Computed values

compound	space group	system	measured	theory	remark	calculated band gap [eV]
Ba4Se2BrCl3	Cm, monoclinic	-	-	PBEsol+D3(BJ)	-	3.1
CH5NS2	Pc, monoclinic	at 4 GPa	-	HISS	-	2.5
NbRhGe	F-43m, cubic	-	-	WC	-	0.6
Mn6O7F5	P1	-	-	r2SCAN+U	-	1.6
PbMn2F6	P-31m, trigonal	spins alternating (0001) planes	-	HSE06 hybrid DFT	-	4.6
CsVO3 (caesium metavanadate)	Pbcm, orthorhombic	-	band gap 3.1 eV (powder, 295 K, diffuse reflectance)	r2SCANh	-	4.5
La2CoAlO6	R-3, rhombohedral	-	-	HSE06 hybrid DFT	-	4.0
Ag5GaCl8	I-4	-	-	r2SCAN+rVV10	-	2.0
HfTe	P-6m2	-	-	PBEsol+SOC	-	0.0
ordered Ga0.2Al0.8Sb	Imm2, orthorhombic	-	Ga0.2Al0.8Sb (alloy, F-43m): band gap 1.49 eV (300 K, cast ingot, p-type 8.6e17 to 2.8e18 cm-3, optical)	GW (G0W0 from r2SCAN)	-	1.8
TaTe3	P2_1/m, monoclinic	2D form, 2 layers	-	optB86b-vdW	-	0.0
ErSb (erbium antimonide)	Pm-3m, cubic	-	-	r2SCAN+rVV10	4f levels left out	0.0
La2Tc2Br	P63/mmc	-	-	r2SCAN+rVV10	-	0.0
Al2SnO5	Cmcm, orthorhombic	-	-	r2SCAN meta-GGA	-	4.0
Mg2NiSi	P6_3/mmc, hexagonal	-	-	HSE06 hybrid DFT	-	0.0
BaSbO3	R-3, rhombohedral	-1.5% biaxial strain in the (11-20) plane	unstrained BaSbO3 (breathing-distorted cubic perovskite, Fm-3m): smallest direct gap 2.54 eV (powder, 300 K, diffuse reflectance spectroscopy)	GW (G0W0 from r2SCAN)	-	1.7